[MACE-MPA-0 (machine-learned potential)] AlCoRhTa in P4mm: C44 = 89.95 GPa, Poisson's ratio (Hill) = 0.328, aggregate compressional wave velocity V_P = 5.484 km/s, aggregate shear-wave velocity V_S = 2.774 km/s, elastic Debye temperature θ_D = 385.1 K
[PBE] rock-salt NbC in Fm-3m: volume = 11.3 A^3/atom [lab value: volume = 11.16 Å³/atom (diffraction)]
[r2SCAN] AcAu in Pm3̄m: volume = 29.6 A^3/atom
[r2SCAN] GaScZn in P6₃mc: bulk modulus B = 91 GPa
[r2SCAN] Nb3Sb in Pm-3n (remark: doubtful): mean density of states in a window of roughly ±0.2 eV centred on E_F = 0.431 states/eV per atom
[r2SCAN+rVV10] Cu₂Ni₂Y₁₂Zn₃ in Immm: net magnetic moment μ = 0.00 μ_B/atom
[r2SCAN] LiAu2F6 in C2/c: formation energy per atom = -1.53 eV per atom
[PBEsol] BiSeTeTl in C2/m: bulk modulus B = 38 GPa
[r2SCAN] Br₂KLi in Cmc2₁: formation energy per atom = -1.86 eV per atom
[r2SCAN, harmonic] Ba₃NaO₆Sb in R3̄c: high-to-low edge ratio of the lowest-lying vibrational band gap at the r2SCAN level (1 if no gap opens) = 1.04, highest lattice vibrational frequency from the r2SCAN meta-GGA = 615 1/cm, lowest zone-center optical phonon frequency from r2SCAN (imaginary modes shown as negative) = 80 1/cm, antimony phonon band centre ω_av (r2SCAN) = 234 1/cm, one-dimensional root-mean-square displacement of antimony at 298 K from r2SCAN = 0.062 Å, one-dimensional root-mean-square displacement of antimony at 0 K from r2SCAN = 0.0296 Å
[the study of a defect (r2SCAN, against HSE06's band edges)] Rh₂Se₄Zn in Fd3̄m, interstitial H: defect formation energy E_f (E_F at midgap, most favorable chemical potentials) = 1.70 eV
[PET-OMAD] Ni11P5 in P1: thermal pressure coefficient at room temperature from a machine-learning potential = 5.30 MPa/K
[PBEsol] CuAu-ordered AlAs₂Ga in P4̄m2, +2.4% biaxial strain in the (110) plane: lattice parameter along the a axis = 4.025 Å, lattice parameter c = 5.817 Å, crystallographic density D_x = 4.348 g/cm³, mean nearest-neighbour (NN) spacing = 2.481 Å, minimum distance from As to its nearest neighbors = 2.480 Å, maximum first-shell bond length around arsenic = 2.487 Å
[r2SCAN] IrO₄Ta in Imma: crystallographic density D_x = 10.91 g/cm³, decomposition energy (negative if stable) = 129 meV/atom, cohesive energy = 6.44 eV per atom
[PET-OMat-S+D3(BJ) (machine-learned potential)] K₂Te in Fm3̄m, +1% uniaxial strain along [001]: volume = 44.3 A^3/atom [lab value: unstrained K2Te (Fm-3m): volume = 45.15 Å³/atom (diffraction)]
[r2SCAN] Ca₂Co₂Ge₅Mn in Ibam: calculated energy gap = 0.00 eV